Simulation summary

Crystal & Symmetry & Case & observed & Theory & Remark & Result \\
\hline
YNiAl & #189 & - & - & DFT-r2SCAN & - & plasma energy 4.1 eV; root mean square Fermi speed 0.39 ×10⁶ m/s; states of both spins at Fermi level 0.78 per eV per atom; electron phonon coupling lambda 0.55; transport electron phonon coupling 0.58; phonon energy below which half of the transport coupling lies 16 meV \\
BaCu$_4$SbP$_2$ & #123 & - & - & DFT-r2SCAN & - & absorption of a small sphere in water (400 to 700 nm) 19 μm²/μm³; absorption of a small sphere in water (700 to 1350 nm) 11 μm²/μm³ \\
Mn$_3$Ni$_3$N$_2$ & #5 & - & - & DFT-r2SCAN & - & bulk modulus 121 GPa \\
Mg$_2$Si$_2$As$_3$P & #5 & - & - & DFT-r2SCAN & - & band gap's slope at 300 K (by vibrations at a fixed lattice) -0.31 meV/K; band gap's zero point shift (by vibrations at a fixed lattice) -69 meV; band gap's shift at 300 K (by vibrations at a fixed lattice) -128 meV \\
Pb$_4$SnS$_3$Se$_2$ & #139 & +2.4% (110) biaxial strain & - & DFT-r2SCAN & - & lattice constant a 4.310 Å; lattice constant c 30.86 Å; density 6.965 g/cm³; mean distance to the nearest neighbour 2.972 Å; shortest distance from Sn to its first shell of neighbours 3.004 Å; longest distance from Sn to its first shell of neighbours 3.091 Å \\
Cs$_2$NaVCl$_6$ & #225 & 300 K & - & r2SCAN+U+rVV10 & - & median free path (heat carriers) 10 nm; median speed (heat carriers) 1.8 km/s; median lifetime (heat carriers) 5.5 ps \\
Ba$_2$Ga$_3$Ge & #191 & - & - & MACE-MPA-0 (machine-learned potential) & - & elastic constant C44 24.28 GPa; highest zone-centre vibration of the computed cell 193.4 cm⁻¹; energy of mixing from BaGa2 and BaGe2 in the P6/mmm structure -45.33 meV/atom; Poisson's ratio (Hill average) 0.202; longitudinal speed of sound in a polycrystal 3.583 km/s; transverse speed of sound in a polycrystal 2.190 km/s \\
AgPtO$_2$ & #12 & - & - & DFT-r2SCAN & - & calculated least direct gap with spin-orbit coupling 0.95 eV \\
a-Ge$_{0.18}$S$_{0.82}$ & - & - & - & DFT-r2SCAN & a learned potential made the glass & static dielectric constant 5.458 \\
DyFe3(BO3)4 & P3_121 & - & - & r2SCAN+U & - & bulk over shear modulus 2.38; longitudinal sound speed 7.40 km/s; transverse sound speed 3.84 km/s; mean sound speed 4.30 km/s; Debye temperature 596 K; minimum lattice thermal conductivity 1.8 W/(m K) \\
V$_2$Pt$_9$Ag & #123 & - & - & DFT-r2SCAN & - & density of states within about 0.4 eV of the Fermi level 0.874 states/eV per atom; spin polarisation near the Fermi level 28.03 %; largest spin moment on one atom 1.357 μB \\
PbSnTe$_2$ & #59 & - & Pb0.5Sn0.5Te (alloy, Fm-3m): thermal conductivity 0.77 W/(m K) (295 K, less the electrons' part) & DFT-PBEsol & - & lowest optical phonon at the zone centre (negative if imaginary) 27.21 cm⁻¹; mean lattice thermal conductivity at 300 K 1.810 W/(m K); mean lattice thermal conductivity at 300 K with a single isotope of each element 1.819 W/(m K) \\
ScPS4 & P-1 & - & - & DFT-HSE06 & - & electronic permittivity 5.16; refractive index 2.27; birefringence 0.411; reflectance below the gap 0.151; electronic polarisability 18.3 Å³ per formula unit \\
Ge$_{0.6}$Al$_{0.4}$O$_{1.8}$/4H-SiC interface & - & - & - & DFT-r2SCAN & a learned potential made the glass & insulator density 3.219 g/cm³; insulator's optical permittivity 2.498 \\
AuSiAs & C2 & - & - & r2SCAN+SOC & - & valence spin splitting 37 meV; conduction spin splitting 45 meV \\
KFeMo$_2$O$_8$(10$\bar{1}$0) surface & #164 & 4.9 Å thick & - & DFT-PBEsol & - & net magnetic moment 0.25 μB/atom \\
Y$_4$Co$_2$In$_5$ & #10 & - & - & DFT-r2SCAN & - & nearest neighbours (Co–Co) 2.37 Å; nearest neighbours (Y–Co) 2.86 Å; nearest neighbours (Co–In) 2.93 Å; nearest neighbours (In–In) 3.00 Å \\
NiPt$_3$(0001) surface & #194 & NiPt$_3$-terminated, with NiPt$_3$ beneath & - & DFT-r2SCAN & - & moment within spheres of topmost atoms (Ni) 1.20 μB \\
Sr$_2$ZnSbAs & #36 & - & - & r2SCAN+rVV10 & - & field gradient Vzz (Zn) 11.5 ×10²¹ V/m²; field gradient's asymmetry (Zn) 0.19; quadrupole coupling size (Zn) 34.1 MHz; highest NQR line (Zn) 10.1 MHz; field gradient Vzz (Sb) -9.91 ×10²¹ V/m²; field gradient's asymmetry (Sb) 0.71 \\
LaCrAsO$_6$ & #9 & - & - & r2SCAN+U & - & net magnetic moment 0.00 μB/atom \\
Hf$_2$RuRh & #225 & - & - & DFT-r2SCAN & - & density 13.70 g/cm³; mean distance to the nearest neighbour 2.806 Å; lattice constant a 6.480 Å; mean distance from the Hf site to its 8 nearest neighbours 2.806 Å \\
In$_2$Se$_3$ & #9 & 300 K & - & r2SCAN+rVV10 & - & cubic forces at classical thermal displacements percent of harmonic 19; four phonon percent of heat carrying phonons scattering 18; tunnelling percent of conductivity 4 \\
SrYAuSe$_3$ & #11 & - & - & DFT-r2SCAN & - & r2SCAN gap without the coupling 0.44 eV \\
Ca$_2$InGaN$_2$ & #99 & - & - & AM05 & - & volume 16.8 Å³/atom \\